{"formula": "BiCuMgS3", "sg": "P21/m", "xc": "r2SCAN meta-GGA", "electron density of states mass [m_e]": 1.2, "effective density of conduction states at 300 K [per cm³]": 3.3e+19, "distance to the next conduction band [eV]": 0.00, "hole mass [m_e]": 1.3, "hole density of states mass [m_e]": 3.3, "effective density of valence states at 300 K [per cm³]": 1.5e+20}
{"formula": "Ti4CoNi", "sg": "F-43m", "xc": "r2SCAN meta-GGA", "remark": "metallic, and in good metals electrons carry most of the heat", "transverse sound speed [km/s]": 2.83, "mean sound speed [km/s]": 3.19, "Debye temperature [K]": 388, "minimum lattice thermal conductivity [W/(m K)]": 1.1}
{"formula": "cubic SrZrO3(100)/tetragonal Bi2OS2(001) heterojunction", "xc": "r2SCAN+rVV10 with HSE06 band edges", "valence offset (film less substrate) [eV]": -1.04}
{"formula": "VFe4Pd", "sg": "F-43m", "xc": "r2SCAN meta-GGA", "interband ε2 (0.5 eV)": 44, "interband ε2 (0.75 eV)": 65, "interband ε2 (1 eV)": 67, "interband ε2 (1.25 eV)": 46, "interband ε2 (1.5 eV)": 33, "interband ε2 (2 eV)": 25}
{"formula": "rhombohedral La4Ti3O12(10-14)/orthorhombic SrBi2Ta2O9(100) interface", "xc": "r2SCAN+rVV10", "shortest distance across [Å]": 2.09, "interface dipole [eV]": -1.73}
{"formula": "Ta2GaCl6", "sg": "C2/m", "case": "-0.5% (001) biaxial strain", "xc": "r2SCAN+rVV10", "density of states within about 0.2 eV of the Fermi level [states/eV per atom]": 0.099, "energy relative to the unstrained cell [meV/atom]": 0.475, "mean in-plane stress, positive in tension [GPa]": -0.412}
{"formula": "Al2BiAs", "sg": "P-4m2", "xc": "r2SCAN+rVV10", "shear modulus [GPa]": 34, "Young's modulus [GPa]": 85}
{"formula": "YHfZn17", "sg": "R3m", "xc": "r2SCAN meta-GGA", "shear modulus [GPa]": 65.8, "Young's modulus [GPa]": 163, "Poisson ratio": 0.24, "density [g/cm³]": 8.04, "hydrostatic bulk modulus [GPa]": 104, "universal anisotropy index": 0.01}
{"formula": "Fd-3m Ge(100) on P63/mmc WSe2(0001)", "xc": "r2SCAN+rVV10 with HSE06 band edges", "valence offset (film less substrate) [eV]": 0.82, "conduction offset (film less substrate) [eV]": 0.08}
{"formula": "FeNiRh4Al2", "sg": "P4/mmm", "xc": "r2SCAN meta-GGA", "log moment slope with log volume": 0.45, "hydrostatic bulk modulus [GPa]": 218}
{"formula": "Cu3Co9O16", "sg": "R3m", "xc": "HSE06 hybrid DFT", "computed band gap [eV]": 0.0}
{"formula": "SrHgI2", "sg": "R-3m", "xc": "r2SCAN+rVV10", "field gradient Vzz (Sr) [×10²¹ V/m²]": 0.63, "field gradient's asymmetry (Sr)": 0.00, "quadrupole coupling size (Sr) [MHz]": 4.65, "highest NQR line (Sr) [MHz]": 0.775, "field gradient Vzz (I) [×10²¹ V/m²]": -0.64, "field gradient's asymmetry (I)": 0.00}
{"formula": "Ge4Se3S", "sg": "P-1", "xc": "r2SCAN+rVV10", "hole mass (at 4° from the normal to the ab plane) [m_e]": 0.62, "hole mass (at 36° from a) [m_e]": 1.4, "hole mass (at 40° from the normal to the ac plane) [m_e]": 1.7}
{"formula": "CuMn3Cr8S16", "sg": "R3m", "xc": "r2SCAN meta-GGA", "states at the Fermi level per eV per atom of its element (Cu 3d)": 0.71, "states at the Fermi level per eV per atom of its element (Mn 3d)": 0.16, "states at the Fermi level per eV per atom of its element (Cr 3d)": 0.15, "states at the Fermi level per eV per atom of its element (S 3p)": 0.26}
{"formula": "SnAt2", "sg": "P6_3mc", "xc": "r2SCAN+rVV10 shifted to the HSE06 gap", "refractive index at 589 nm (across c)": 3.57, "refractive index at 589 nm (along c)": 3.44}
{"formula": "Ti4VBi2", "sg": "I4/mcm", "xc": "r2SCAN+Gutzwiller", "mass enhancement by the Gutzwiller approximation": 1.10, "electronic heat capacity coefficient γ by the Gutzwiller approximation, per formula unit [mJ/(mol K²)]": 14.3, "root-mean-square local moment along one axis by the Gutzwiller approximation, on the most magnetic site [μB]": 1.78}
{"formula": "Mn4GaAl3", "sg": "Pmmm", "case": "spin polarization neglected", "xc": "r2SCAN+rVV10", "density of states within about 0.4 eV of the Fermi level [states/eV per atom]": 1.759}
{"formula": "Sr2AuHg3", "sg": "Imm2", "xc": "r2SCAN meta-GGA", "density of states within about 0.2 eV of the Fermi level [states/eV per atom]": 0.607}
{"formula": "CaMg2P2", "sg": "P-3m1", "case": "electron transport", "xc": "r2SCAN+SOC", "Seebeck coefficient at 900 K (doping 1e+18 per cm³) [μV/K]": -686, "Seebeck coefficient at 900 K (doping 1e+19 per cm³) [μV/K]": -488, "Seebeck coefficient at 900 K (doping 1e+20 per cm³) [μV/K]": -292, "Seebeck coefficient at 900 K (doping 1e+21 per cm³) [μV/K]": -114}
{"formula": "Ru2HfSn", "sg": "P4/mmm", "xc": "r2SCAN meta-GGA", "electrons per atom (filled shells, Ru 4d)": 7.5, "band centre from the Fermi level (filled shells, Ru 4d) [eV]": -2.88, "electrons per atom (filled shells, Hf 5d)": 2.9, "band centre from the Fermi level (filled shells, Hf 5d) [eV]": -3.45, "electrons per atom (filled shells, Sn 5s)": 1.2, "band centre from the Fermi level (filled shells, Sn 5s) [eV]": -9.25}
{"formula": "Ce2O2Te", "sg": "I4/mmm", "xc": "r2SCAN meta-GGA", "net magnetic moment [μB/atom]": 0.4}
{"formula": "ZnCdGeSe4", "sg": "I-4", "xc": "r2SCAN+D3(BJ)-ATM", "remark": "doubtful: it includes the strain energy of another functional's geometry", "formation energy [eV/atom]": -0.6}
{"formula": "alpha-SnO", "experiment": "volume = 17.48 Å³/atom (diffraction)", "xc": "r2SCAN+D3(BJ)", "volume [Å³/atom]": 17}
{"formula": "trigonal ZrTe2(0001)/orthorhombic YGe3(001) interface", "xc": "r2SCAN+rVV10", "work of separation [J/m²]": 0.710, "shortest distance across [Å]": 2.82, "contact potential [eV]": 0.920}
{"formula": "Sr2CaInN", "sg": "P4/mmm", "xc": "r2SCAN+rVV10", "wavelength (dip in reflectance) [nm]": 650, "reflectance (dip in reflectance) [%]": 26}
{"formula": "Zr2NiIn5", "sg": "P4_2/mnm", "xc": "r2SCAN meta-GGA", "mean Bader charge (Zr) [e]": 1.19, "mean Bader charge (Ni) [e]": -0.92, "mean Bader charge (In) [e]": -0.29}
{"formula": "ScS", "sg": "P6_3/mmc", "xc": "r2SCAN meta-GGA", "resistivity times mean free path along worst axis [×10⁻¹⁶ Ω m²]": 46.4}
{"formula": "YP5", "sg": "P2_1/m", "case": "O_P defect, 4f site at (0.29, 0.53, 0.4)", "xc": "HSE06 hybrid DFT", "transition level above valence band (+1/0) [eV]": 0.67, "transition level below conduction band (+1/0) [eV]": 0.04}
{"formula": "Zr2PdZn3", "sg": "Fmmm", "xc": "r2SCAN meta-GGA", "elastic constant (C44) [GPa]": 73.3, "elastic constant (C55) [GPa]": 32.1, "elastic constant (C66) [GPa]": 33.7}
{"formula": "AuGa", "sg": "Pnma", "case": "(100) surface", "xc": "GGA-PBEsol", "surface energy [J/m2]": 1.0}
{"formula": "CsFeScF6", "sg": "C2", "xc": "r2SCAN+U shifted to the HSE06 gap", "refractive index at long wavelengths": 1.45, "electronic permittivity": 2.10, "refractive index at 589 nm": 1.46, "birefringence at long wavelengths": 0.012, "birefringence at 589 nm": 0.012, "Abbe number": 68}
{"formula": "Ga3InN4", "sg": "R3m", "xc": "r2SCAN+D3(BJ)-ATM", "remark": "without LO-TO splitting", "highest zone-center phonon frequency [cm-1]": 735}